DFT results

DFT-r2SCAN run on hexagonal C40 Si2Ti finished: a-axis resistivity at 300 K = 12 μΩ·cm, electrical resistivity along the c axis at 300 K = 18 μΩ·cm; vs experiment: Si2Ti (C54, Fddd): resistivity 15 μΩ cm (approximate); Si2Ti (Fddd): resistivity 16.9 μΩ cm (295 K)
PBEsol with spin–orbit coupling run on tetragonal Au2Si2Sr [I4/mmm, no. 139] finished: a-axis resistivity at 300 K = 20 μΩ·cm, electrical resistivity along the c axis at 300 K = 14 μΩ·cm
DFT-r2SCAN run on Ba2PtIrN2 [Pmmm] finished: a-axis resistivity at 300 K = 3.5 μΩ·cm, ρ (I ∥ b) at 300 K = 4.1 μΩ·cm, electrical resistivity along the c axis at 300 K = 40 μΩ·cm
PBEsol with spin–orbit coupling run on mitrofanovite Pt3Te4 [R-3m, no. 166] finished: a-axis resistivity at 300 K = 13 μΩ·cm, electrical resistivity along the c axis at 300 K = 40 μΩ·cm; vs experiment: resistivity 26 μΩ cm (trigonal layered mitrofanovite, single crystal, in the basal plane, 295 K, four-point probe)
DFT-r2SCAN run on orthorhombic Ca2Ni2Rh [Immm, no. 71] finished: a-axis resistivity at 300 K = 9.4 μΩ·cm, ρ (I ∥ b) at 300 K = 11 μΩ·cm, electrical resistivity along the c axis at 300 K = 47 μΩ·cm
DFT-r2SCAN run on SmPd2Al3 [P6/mmm] finished: a-axis resistivity at 300 K = 17 μΩ·cm, electrical resistivity along the c axis at 300 K = 12 μΩ·cm
DFT-PBEsol run on tetragonal As2Cr2Sr [I4/mmm, no. 139] finished: a-axis resistivity at 300 K = 31 μΩ·cm, electrical resistivity along the c axis at 300 K = 290 μΩ·cm; vs experiment: resistivity 48 μΩ cm (in the basal plane, 300 K, four-probe), resistivity 430 μΩ cm (along c, 300 K, two-probe with soldered Sn contacts)